DFT results

With r2SCAN+rVV10, we obtain for Ag2PdCl5 [Cmcm] a states at the Fermi level per eV per atom of its element (Ag 4d) of 0.041, a states at the Fermi level per eV per atom of its element (Pd 4d) of 0.23 and a states at the Fermi level per eV per atom of its element (Cl 3p) of 0.071.
With r2SCAN, we obtain for SrLa5In6 [Immm] a London penetration depth without defects in r2SCAN, with any correction for spin-orbit coupling of 76 nm, a coherence length without defects in r2SCAN, with any correction for spin-orbit coupling of 1754 nm, a product of λ and the phonons' mean square energy in r2SCAN, with any correction for spin-orbit coupling of 37 meV², a logarithmic mean energy of the phonons that couple in r2SCAN, with any correction for spin-orbit coupling of 6.3 meV and a thermodynamic critical field at 0 K of 2 mT.
With Boltzmann equation in r2SCAN, with P's mass set to 121.8, we obtain for ordered AlSb0.5P0.5 [I-42d] (temperature: 300, mass of: P, mass: 121.8) a share of the lattice thermal conductivity that is tunnelling between modes at 300 K by the Boltzmann equation in r2SCAN, with one element's mass changed of 0.32 %, a share of the heat-carrying phonons' scattering that is by four-phonon collisions at 300 K by the Boltzmann equation in r2SCAN, with one element's mass changed of 24.8 %, a free path beyond which half of the heat is carried at 300 K by the Boltzmann equation in r2SCAN, with one element's mass changed of 251.8 nm, a lattice thermal conductivity along a at 300 K by the Boltzmann equation in r2SCAN, with one element's mass changed of 66.55 W/(m K), a lattice thermal conductivity along b at 300 K by the Boltzmann equation in r2SCAN, with one element's mass changed of 66.55 W/(m K) and a lattice thermal conductivity along c at 300 K by the Boltzmann equation in r2SCAN, with one element's mass changed of 58.86 W/(m K).
Calculations on CrVF6 [R-3] with HSE06 yield a calculated band gap of 3.70 eV.
With r2SCAN, we obtain for Eu2ZnP2 [Cmc2_1] a field gradient Vzz (Zn) of 3.39 ×10²¹ V/m², a field gradient's asymmetry (Zn) of 0.97, a quadrupole coupling size (Zn) of 10.0 MHz and a highest NQR line (Zn) of 2.66 MHz.
With HSE06, we obtain for gamma′-trinickel aluminide ((001) plane strained biaxially by -0.8%) a density of states within about 0.2 eV of the Fermi level of 0.216 states/eV per atom, a spin polarisation near the Fermi level of 18.04 %, a largest spin moment on one atom of 0.525 μB, an energy relative to the unstrained cell of 0.905 meV/atom and a mean in-plane stress, positive in tension of -1.729 GPa. Measurements on unstrained Ni3Al (cubic Cu3Au type (L1_2), Pm-3m) find an ordered moment of 0.075 μB (for Ni, magnetisation).
With SCAN, we obtain for NbAgGa2 [P4/mmm] (remark: doubtful) a mean Fermi velocity of 6.557 10⁵ m/s.
Calculations on a Ge-on-As substitution (Ge_As) in KCu4AsS4 [P2_1] (optimal growth conditions for forming the defect) with r2SCAN with HSE06 band edges (remark: further charges may be stable) yield a formation energy with Fermi level at valence band top (charge -1) of 1.58 eV.
With HSE06, we obtain for PaSiBr [R-3m] a sizes of the largest moments within atomic spheres (Pa) of 0.84 μB.
Calculations on NbIrGe [Pnma] with r2SCAN + SOC (remark: The undoped crystal's own electrons and holes change the coefficient by 10 μV/K or more up to 10²¹ per cm³ at 300 K, up to 10²¹ at 600 K and up to 10²¹ at 900 K, and the second set's often at heavier doping and lower temperature too. Those values, of which some even have their sign reversed, hang on the overlap, and on giving electrons and holes the same relaxation time) yield a undoped conductivity over relaxation time (c, 300 K) of 35 ×10¹⁸ per Ω m s, a undoped conductivity over relaxation time (c, 600 K) of 36 ×10¹⁸ per Ω m s and a undoped conductivity over relaxation time (c, 900 K) of 38 ×10¹⁸ per Ω m s.
With r2SCAN, we obtain for Pt8InAl2 [C2/m] a states at Fermi level with spin-orbit coupling of 0.57 per eV per atom.
With r2SCAN+rVV10, we obtain for SnSiO3 [R-3] a mean electron mass of 0.90 electron masses.
With r2SCAN+rVV10 with HSE06 band edges, we obtain for P-6m2 TaN(11-20) on Pca21 HfO2(210) (remark: this method failed a lab check: a barrier's change between two metals on one substrate) an electron barrier of 1.50 eV and a hole barrier of 4.54 eV.
Calculations on lanthanum yttriate (LaYO3) [C2] with r2SCAN yield a strongest Raman line of 324 cm-1, a strongest Raman line percent of area of 14, a strongest Raman line efficiency of 54 ×10⁻⁹ per cm per sr, a total Raman efficiency of 390 ×10⁻⁹ per cm per sr and a mean electronic permittivity of 3.90.
Calculations on Tl2ZrTe3 [P21/m] with r2SCAN+rVV10 yield an energy of formation of -0.71 eV per atom.
Calculations on HgRhNiIn [F-43m] with MACE-MPA-0 (machine-learned potential) yield an energy of formation of -0.04 eV per atom.